monoclinic NiP2: calculated and measured properties

### Formation energy
| source | value | notes |
|---|---|---|
| PBE0 | -0.507 eV/atom | calculated |
| BEEF-vdW | -0.345 eV/atom | calculated |
| DFT (PBEsol) | -0.432 eV/atom | calculated |
| MACE-MPA-0 (machine-learned potential) | -0.374 eV/atom | calculated |
| PET-OMat-S (machine-learned potential) | -0.363 eV/atom | calculated |
| r2SCAN-L | -0.375 eV/atom | calculated |
| DFT (PBE) | -0.39 eV/atom | calculated |
| hybrid DFT (HSE06) | -0.501 eV/atom | calculated |
| r2SCAN+rVV10 | -0.421 eV/atom | calculated |
| B3LYP | -0.448 eV/atom | calculated |
| DFT-LDA | -0.456 eV/atom | calculated |
| OFR2 | -0.401 eV/atom | calculated |
| DFT (r2SCAN) | -0.416 eV/atom | calculated |
| rev-vdW-DF2 | -0.397 eV/atom | calculated |
| expt. | -40 kcal/mol, or -0.578 eV/atom | formation enthalpy, 298 K |
| expt. | -30.9 kcal/mol, or -0.447 eV/atom | formation enthalpy, 298 K |
| expt. | -129.3 kJ/mol, or -0.4467 eV/atom | formation enthalpy, 298 K, relative to white phosphorus |

### Volume
| source | value | notes |
|---|---|---|
| optB86b-vdW | 14.63 Å³/atom | calculated |
| PET-OMat-S (machine-learned potential) | 14.9 Å³/atom | calculated |
| RPBE | 15.31 Å³/atom | calculated |
| MACE-MPA-0+D3(BJ) (machine-learned potential) | 14.15 Å³/atom | calculated |
| hybrid DFT (HSE06) | 14.67 Å³/atom | calculated |
| DFT (PBE) | 14.91 Å³/atom | calculated |
| PBE0 | 14.67 Å³/atom | calculated |
| vdW-DF-cx | 14.36 Å³/atom | calculated |
| revTPSS | 14.12 Å³/atom | calculated |
| vdW-DF2 | 16.57 Å³/atom | calculated |
| DFT-LDA | 13.9 Å³/atom | calculated |
| DFT (PBEsol) | 14.21 Å³/atom | calculated |
| DFT (r2SCAN) | 14.69 Å³/atom | calculated |
| PET-OMAD-S (machine-learned potential) | 14.35 Å³/atom | calculated |
| expt. | 14.50 Å³/atom | diffraction |
| expt. | 14.59 Å³/atom | diffraction |

### Band gap
| source | value | notes |
|---|---|---|
| DFT (PBEsol) | 0.23 eV | calculated |
| DFT (PBE) | 0.34 eV | calculated |
| PBE0 | 1.79 eV | calculated |
| PBE0, on the r2SCAN structure | 1.67 eV | calculated |
| B3LYP, on the r2SCAN structure | 1.58 eV | calculated |
| DFT-LDA | 0.24 eV | calculated |
| PBEsol-1/2, on the r2SCAN structure | 1.07 eV | calculated |
| BLYP | 0.60 eV | calculated |
| r2SCAN with its own U and V, on the r2SCAN structure | 0.78 eV | calculated |
| DFT (r2SCAN) | 0.50 eV | calculated |
| hybrid DFT (HSE06) | 1.21 eV | calculated |
| SCAN | 0.50 eV | calculated |
| mBJ | 0.53 eV | calculated |
| HISS, on the r2SCAN structure | 1.40 eV | calculated |
| expt. | 0.5 eV | monoclinic, polycrystal, thermal gap extrapolated to 0 K, resistivity vs temperature |
| expt. | 0.73 eV | optical gap, 298 K |

### Entropy at 300 K
| source | value | notes |
|---|---|---|
| DFT (r2SCAN) | 61.71 J/(K mol NiP2) | calculated |
| DFT (PBEsol) | 64.56 J/(K mol NiP2) | calculated |
| PET-OMAD-S (machine-learned potential) | 63.66 J/(K mol NiP2) | calculated |
| expt. | 73.3 J/(mol K) | standard entropy, 298 K |

### Density
| source | value | notes |
|---|---|---|
| hybrid DFT (HSE06) | 4.55 g/cm³ | calculated |
| DFT (PBE) | 4.48 g/cm³ | calculated |
| DFT (r2SCAN) | 4.55 g/cm³ | calculated |
| DFT (PBEsol) | 4.7 g/cm³ | calculated |
| r2SCAN+rVV10 | 4.6 g/cm³ | calculated |
| r2SCANh | 4.57 g/cm³ | calculated |
| expt. | 4.62 g/cm³ | - |
| expt. | 4.576 g/cm³ | x-ray |